Simulation summary

InAlPSb (space group Pmm2), at the lattice parameters of InAlAsSb
functional: PET-MAD-S 1.6 (machine-learned potential)
remark: without LO-TO splitting
ω_max(Γ): 372 1/cm

NbMo (space group Pm-3m)
functional: HSE12s
remark: without LO-TO splitting
ω_max(Γ): 265 1/cm

orthorhombic strontium stannate (space group Pnma)
functional: r²SCAN
remark: without LO-TO splitting
ω_max(Γ): 751 1/cm

Ni4Sn5Ge3 (space group P-43m), uniaxial strain ∥ [001]: +2.4%, transverse dimensions constant
functional: PBEsol
remark: without LO-TO splitting
ω_max(Γ): 210 1/cm

TaIrCu (space group Cmcm)
functional: HSE06
remark: without LO-TO splitting
ω_max(Γ): 276 1/cm

Ge3Si3N8 (space group R3)
functional: PBEsol
remark: without LO-TO splitting
ω_max(Γ): 903 1/cm

Na2LiRhH6 (space group P-3m1), under biaxial strain of -0.8% in the (0001) plane
functional: PBEsol
remark: without LO-TO splitting
ω_max(Γ): 1895 1/cm

CuS (copper monosulfide) (space group F-43m)
functional: WC
remark: without LO-TO splitting
ω_max(Γ): 293 1/cm
measured: CuS (P63/mmc): highest zone-centre phonon = 475 cm⁻¹ (film, Raman spectroscopy)

Rb2PtSe2 (space group Immm), under biaxial strain of +3.6% in the (100) plane
functional: PET-OMat-S (machine-learned potential)
remark: without LO-TO splitting
ω_max(Γ): 200 1/cm

Cd3ZnS3Te (space group R3m)
functional: Stillinger-Weber (force field)
remark: without LO-TO splitting
ω_max(Γ): 402 1/cm

Sc3RhCu2 (space group P-3m1)
functional: PBEsol
remark: without LO-TO splitting
ω_max(Γ): 255 1/cm

Ca2Pt3O8 (space group R-3m)
functional: r²SCAN
remark: without LO-TO splitting
ω_max(Γ): 623 1/cm

Zr6Ti4CuAg (space group I4/mmm)
functional: HSE06
remark: without LO-TO splitting
ω_max(Γ): 233 1/cm

WIr7 (space group Fm-3m)
functional: SevenNet-0 (machine-learned potential)
remark: without LO-TO splitting
ω_max(Γ): 115 1/cm

YBiO2I2 (space group P4mm)
functional: LDA
remark: without LO-TO splitting
ω_max(Γ): 475 1/cm

MgCdO2 (space group I-42d)
functional: r²SCAN
remark: without LO-TO splitting
ω_max(Γ): 550 1/cm

alpha-chromium(III) oxide
functional: PBE
remark: without LO-TO splitting
ω_max(Γ): 616 1/cm

LiCd2GaS4 (space group I-42m), under biaxial strain of +3% in the (001) plane
functional: PBEsol
remark: without LO-TO splitting
ω_max(Γ): 338 1/cm

Sr3CaSe4 (space group Pm-3m)
functional: PBEsol
remark: without LO-TO splitting
ω_max(Γ): 161 1/cm

Ti3TaN (space group Pm-3m)
functional: PBEsol
remark: without LO-TO splitting
ω_max(Γ): 604 1/cm

BaAs2F8 (space group C2/m)
functional: r2SCAN+rVV10
remark: has imaginary modes; without LO-TO splitting
ω_max(Γ): 677 1/cm

ScPd5P (space group P4/mmm)
functional: PBEsol
remark: without LO-TO splitting
ω_max(Γ): 338 1/cm

Sr2H4SeS3 (space group Cm), uniaxial strain ∥ [001]: -3%, transverse dimensions constant
functional: PET-OMat-S+D3(BJ) (machine-learned potential)
remark: without LO-TO splitting
ω_max(Γ): 2615 1/cm

V3In (space group P63/mmc)
functional: MACE-MPA-0 (machine-learned potential)
remark: without LO-TO splitting
ω_max(Γ): 192 1/cm